GaGeF7 (C2221) was studied in r2SCAN+rVV10, where its density equals 4.60 g/cm³, its energy above competing phases equals 7 meV/atom and its cohesive energy equals 4.21 eV/atom.

When BN (P63/mmc) is measured, the thermal conductivity is 400 W/(m K) (hexagonal, in the basal plane, 298 K, bulk, approximate) and the thermal conductivity is 4.8 W/(m K) (along c, 295 K, time-domain thermoreflectance). h-BN (at a temperature of 300 K) was studied in r2SCAN+rVV10, where its lattice thermal conductivity (a) equals 290 W/(m K), its lattice thermal conductivity (b) equals 290 W/(m K) and its lattice thermal conductivity (c) equals 6.5 W/(m K).

the Hf4BN3 (100) surface (#221) (Hf2N2-terminated, with Hf2BN beneath) was studied in r2SCAN, where its work function equals 2.27 eV.

Within r2SCAN, DyNiGa2 (#63) is found to have an electrons per atom (filled shells, Dy 5d) of 2.2, a band centre from the Fermi level (filled shells, Dy 5d) of -2.52 eV, an electrons per atom (filled shells, Ni 3d) of 8.8, a band centre from the Fermi level (filled shells, Ni 3d) of -1.99 eV, an electrons per atom (filled shells, Ga 4s) of 1.1 and a band centre from the Fermi level (filled shells, Ga 4s) of -6.65 eV.

Within r2SCAN+SOC, Ba6Fe8S15 (#87) is found to have an orbital moments (spins along c, Fe) of 0.036 μB and an orbital moments (spins along a, Fe) of 0.049 μB.

BaNi2V2O8 (#148) (at a temperature of 600 K) was studied in r2SCAN+U, where its frequency below which heat is carried in 100 nm grains (50%) equals 69 cm-1 and its frequency below which heat is carried in 100 nm grains (90%) equals 334 cm-1.

When Sm4Si2O7S3 (I41/amd) is measured, the density is 5.89 g/cm³ (single crystal, calculated from the X-ray cell). Sm4Si2O7S3 (I41/amd) was studied in r2SCAN (remark: 4f levels left out), where its energy above hull equals 0.0 meV/atom and its density equals 5.88 g/cm³.

Within r2SCAN, NaPbScF6 (#163) is found to have a field gradient Vzz (Na) of 0.47 ×10²¹ V/m², a field gradient's asymmetry (Na) of 0.00, a quadrupole coupling size (Na) of 1.19 MHz, a highest NQR line (Na) of 0.597 MHz, a field gradient Vzz (Pb) of -0.43 ×10²¹ V/m² and a field gradient's asymmetry (Pb) of 0.00.